Computed values

When interstitial Sc in ZnSc2O4 [Fd-3m] (in the growth that favours it most) is calculated with r²SCAN with HSE06 band edges (remark: further charges may be stable), the formation energy in the +3 charge state with the Fermi level at the valence band maximum is -6.65 eV and the formation energy in the +2 charge state with the Fermi level at the valence band maximum is -2.39 eV.
When AsPdSn [P21/c, #14] is calculated with DFT-r2SCAN (remark: metallic, and in good metals electrons carry most of the heat), the K/μ is 2.48, the longitudinal sound velocity is 4.32 km/s, the shear wave velocity is 2.21 km/s, the average elastic wave velocity v_m is 2.48 km/s, the characteristic Debye temperature Θ is 270 K and the lower limit of lattice thermal conductivity is 0.65 W m⁻¹ K⁻¹.
When molybdenum sulfoselenide (MoSeS) [P3m1, #156] is calculated with an optimally tuned hybrid with spin-orbit coupling, the theoretical VBM–CBM gap is 0.85 eV. In experiments on MoSeS (Janus 1H monolayer, P3m1), the optical gap is 1.75 eV (monolayer, 77 K, photoluminescence).
We ran DFT-r2SCAN on CdCsNaO2 [C2/m, #12] and found that its lowest optical-branch frequency at the BZ center (negative for an imaginary mode) is 39.75 cm^-1, its average ε_∞ is 3.721 and its orientationally averaged refractive index in the long-wavelength limit is 1.929.
We ran DFT-r2SCAN on AgAu2BaGa2 [P-3m1, #164] and found that its zz component of the Ba electric-field-gradient tensor in its principal axis system is -7.82 ×10²¹ V/m², its asymmetry parameter of the electric field gradient at Ba is 0.00, its Ba quadrupolar coupling magnitude is 44.6 MHz, its highest zero-field quadrupole resonance frequency of the Ba nuclei is 22.3 MHz, its zz component of the Ag electric-field-gradient tensor in its principal axis system is 4.72 ×10²¹ V/m² and its asymmetry parameter of the electric field gradient at Ag is 0.00.
We ran a learned potential on glassy 81SiO2·14.9Y2O3·4.2Al2O3 and found that its ρ is 2.967 g/cm3, its atomic number density is 69.848 atoms/nm³ and its mean cation coordination number is 4.585.
When electrons in Ba3IrO6Y [R-3c, #167] is calculated with HSE06 with spin–orbit coupling, the peak τ-scaled power factor σS²/τ at 300 K is 15 ×10¹⁰ W/(m K² s), the peak τ-scaled power factor σS²/τ at 600 K is 39 ×10¹⁰ W/(m K² s) and the peak τ-scaled power factor σS²/τ at 900 K is 50 ×10¹⁰ W/(m K² s).
When CeCs3Pb2Se6 [C2/m, #12] is calculated with r²SCAN+rVV10, the density of states at the Fermi level with spin-orbit coupling is 0.56 per eV per atom.
We ran DFT-r2SCAN on Cu3Ni [R-3m, #166] and found that its magnetization M is 0.09 μB per atom.
We ran MACE-MPA-0 (machine-learned potential) on In3BAsSb3 [Pm] and found that its lowest optical-branch frequency at the BZ center (negative for an imaginary mode) is 28.70 cm^-1.
When MgPdPtSc [P4mm, #99] is calculated with DFT-r2SCAN, the unscreened plasma energy of the conduction electrons is 6.14 eV, the lowest-energy plasmon is 9.53 eV, the −Re(ε)/Im(ε) at a wavelength of 633 nm is 0.55, the solar energy absorption of an opaque layer is 35 %, the daylight transmittance of a 10 nm film is 36 % and the width of the hyperbolic region is 0.00 eV.
We ran DFT-HSE06 on C18H20MnN4O8 [P-1] and found that its theoretical E_g^dir is 2.11 eV.